Calculated properties

Q: What does r²SCAN give for a neutral O vacancy in orthorhombic Lu2 O12 W3 in Pbcn, no. 60 (O-rich)?
A: The E_f is 5.49 eV.

Task: estimate the r²SCAN result for orthorhombic LiBr·H2O in Cmcm, no. 63.
Answer: VB1–VB2 splitting 0.00 eV

Task: estimate the r²SCAN result for trigonal Ni3 Pb4 Pt2 in P3m1, no. 156 (-0.75% biaxial strain in the (0001) plane).
Answer: density of electronic states g(E) within roughly 0.2 eV on either side of the Fermi level 0.501 states/eV per atom, strain energy per atom 1.367 meV atom⁻¹ and mean in-plane stress (negative in compression) -1.591 GPa

Task: estimate the GGA-PBEsol result for orthorhombic Ag1 Ba1 Ge1 Pd1 Sn1 in Imm2, no. 44.
Answer: density of electronic states g(E) within roughly 0.2 eV on either side of the Fermi level 0.543 states/eV per atom

Task: estimate the r²SCAN+U result for Sr3YNi2O8 in Amm2.
Answer: 4d-projected electron count per Y site in the occupied bands 1.2, mean energy of the filled yttrium 4d states measured from the Fermi level -2.50 eV, 3d-projected electron count per Ni site in the occupied bands 8.0, mean energy of the filled nickel 3d states measured from the Fermi level -3.79 eV, 2p-projected electron count per O site in the occupied bands 5.1 and mean energy of the filled oxygen 2p states measured from the Fermi level -2.25 eV

Q: What does r²SCAN with HSE06 band edges give for Sr on the Zr site in NZP-type SrZr4(PO4)6 (site 6c at 0 0 0.15) (remark: further charges may be stable)?
A: The full width at half maximum of the emission band at room temperature for electron capture at charge -1 is 0.88 eV.

Task: estimate the r²SCAN+U result for monoclinic O12 P4 V1 in C2/c, no. 15.
Answer: hole effective mass along [001] 7.3 m₀

Q: What does r²SCAN give for rhombohedral K1 Ni2 S3 in R-3m, no. 166?
A: The hole effective mass in the ab plane is 4.7 m₀ and the hole effective mass along [001] is 8.7 m₀.

Q: What does r²SCAN give for the (110) surface of Sr6FeIr2O12 in C2/m (ending in half a plane of O over Sr, O, IrO, O, Sr, O, Sr, O and IrO)?
A: The electron work function is 3.63 eV.

Task: estimate the r²SCANh result for orthorhombic B3 N2 P1 in Imm2, no. 44 (+2.4% biaxial strain in the (100) plane).
Answer: calculated minimum direct band gap 1.200 eV

Q: What does SevenNet-l3i5 (machine-learned potential) give for monoclinic Ca1 In2 O1 S3 in Cm, no. 8?
A: The lowest Γ-point phonon frequency excluding acoustic modes (imaginary reported as negative) is 51.84 cm⁻¹.

Task: estimate the r²SCAN result for trigonal Co2 Ir1 Zr3 in P-3m1, no. 164.
Answer: net magnetization 0.47 μ_B/atom

Q: What does r²SCAN give for CuAuSb in P4/nmm?
A: The real dielectric function ε_1(633 nm) is -15 and the optical dielectric constant (imaginary part, 633 nm) is 29.

Task: estimate the r²SCAN result for hexagonal C2 In1 Nb4 Sb1 in P-6m2, no. 187.
Answer: main component V_zz of the EFG tensor at In -21.7 ×10²¹ V/m², quadrupole asymmetry parameter for indium 0.00, magnitude of the In quadrupole coupling constant 404 MHz, highest ν_NQR(In) 67.4 MHz, main component V_zz of the EFG tensor at C 0.11 ×10²¹ V/m² and quadrupole asymmetry parameter for carbon 0.00

Task: estimate the r²SCAN result for tetragonal Fe4 Ge2 Tm1 in P42/mnm, no. 136.
Answer: crystal density 8.55 g/cm3

Task: estimate the r²SCAN+rVV10 result for monoclinic C12H8FeN2 in P21/m, no. 11.
Answer: average volume of nitrogen atoms by Bader partitioning 22.1 Å^3, average volume of hydrogen atoms by Bader partitioning 6.2 Å^3, average volume of iron atoms by Bader partitioning 10.1 Å^3 and average volume of carbon atoms by Bader partitioning 10.2 Å^3

Task: estimate the r²SCAN+rVV10 result for a Ti2InN (0001) (P63/mmc)/La2O3 (0001) (P-3m1) junction.
Answer: shortest distance across the interface 2.09 Å and interface dipole 2.97 eV

Q: What does HSE give for monoclinic Cd1 Fe2 Te4 in P21, no. 4?
A: The calculated min. direct gap is 1.43 eV and the calculated SOC-corrected band gap is 1.35 eV.

Task: estimate the r²SCAN result for tetragonal Bi1 Na1 Rh1 in P4/nmm, no. 129.
Answer: σ_abs/V for a small spherical nanoparticle in water at λ = 400–700 nm 18 μm²/μm³ and σ_abs/V for a small spherical nanoparticle in water at λ = 700–1350 nm 9.4 μm²/μm³

Q: What does r²SCAN+rVV10 with HSE06 band edges give for an Y substitutional on Sb in orthorhombic Sb2Se3 in Pnma, no. 62 (site 4c at 0.03 0.25 0.17, in the growth that favours it most) (remark: further charges may be stable)?
A: The defect formation enthalpy with the Fermi energy at midgap is 0.22 eV.

Task: estimate the rigid-ion Morse (force field) result for Zn2ZrO4 in Imma.
Answer: lowest Γ-point phonon frequency excluding acoustic modes (imaginary reported as negative) 100.3 cm⁻¹

Q: What does r²SCAN+rVV10 with HSE06 band edges give for 1L-SnS on a Ru (11-20) electrode (remark: the sheet didn't stay whole; this method failed a lab check: a barrier's change between two contacts, against spectra)?
A: The barrier height Φ_Bn is 0.688 eV and the barrier height Φ_Bp is 1.45 eV.

Task: estimate the MACE-MPA-0 (machine-learned potential) result for TiCoRhCu in F-43m.
Answer: lowest Γ-point phonon frequency excluding acoustic modes (imaginary reported as negative) 181.4 cm⁻¹

Measurements on EuSe (Fm-3m) find a formation enthalpy of -450.4 kJ/mol (298 K).
Task: estimate the r²SCAN result for rocksalt EuSe.
Answer: ΔE_f -2.33 eV atom⁻¹

Q: What does r²SCAN give for NbNiRuGa in I-4m2?
A: The reflectance trough wavelength is 410 nm and the dip reflectivity R_dip is 51 %.

Q: What does r²SCAN give for Mg3CuAg2In3 in P-62m?
A: The real dielectric function ε_1(633 nm) is -15 and the optical dielectric constant (imaginary part, 633 nm) is 33.

Q: What does r²SCAN+U give for BaCoSiO4 in P63?
A: The B/G ratio is 2.28, the longitudinal elastic wave velocity (v_l) is 5.15 km/s, the transverse acoustic velocity is 2.71 km/s, the Debye velocity is 3.03 km/s, the characteristic Debye temperature Θ is 366 K and the minimal lattice thermal conductivity (k_min) is 0.97 W m⁻¹ K⁻¹.

In experiments on Zn0.75Mg0.25S (alloy, P63mc), the band gap is 3.95 eV (film, 300 K, optical transmission).
Q: What does HSE give for MgZn3S4 in C2?
A: The calculated min. direct gap is 2.96 eV.

Task: estimate the HSE result for hexagonal As3 Bi1 Y4 in P63/mmc, no. 194.
Answer: calculated SOC-corrected band gap 0.00 eV

Q: What does r²SCAN+rVV10 give for triclinic CH4BaN6O4 in P-1, no. 2?
A: The energy above the convex hull is 362 meV atom⁻¹, the cohesive energy of the solid is 4.41 eV atom⁻¹ and the crystal density is 3.02 g/cm3.

Q: What does r²SCAN give for tetragonal As2 Ir1 Rb1 Ru1 in I-4m2, no. 119?
A: The calculated SOC-corrected band gap is 0.00 eV.

Q: What does GGA-PBEsol give for rhombohedral As1 Ga1 Ge1 in R-3m, no. 166 (on the lattice of GaGeSb)?
A: The density of electronic states g(E) within roughly 0.2 eV on either side of the Fermi level is 0.048 states/eV per atom.